Simulation summary

Al3P2Sb in #119, +1% biaxial strain in the (001) plane
functional: DFT-PBEsol
cell volume per atom: 23.2 Å³ per atom

LaLuK2F8 in P4/mmm, 1 + 1 superlattice
functional: DFT (LDA)
cell volume per atom: 14.8 Å³ per atom

As2SSe2 in #166, -2.25% biaxial strain in the (0001) plane
functional: DFT (LDA)
cell volume per atom: 20.5 Å³ per atom

V6CrSb3O24 in #146
functional: r2SCAN+U
cell volume per atom: 15.6 Å³ per atom

Ti-Co-Ir compound Ti6Co5Ir in #71
functional: DFT-PBEsol
cell volume per atom: 13.1 Å³ per atom

HfMoVTe6 (hafnium molybdenum vanadium telluride) in #156
functional: rev-vdW-DF2
cell volume per atom: 26.3 Å³ per atom

Zr2HfS3Se3 in #156
functional: r2SCAN+D3(BJ)
cell volume per atom: 24.0 Å³ per atom

perovskite sodium trifluoromanganate
functional: rVV10
cell volume per atom: 12.8 Å³ per atom
experiment: volume 12.76 Å³/atom (diffraction)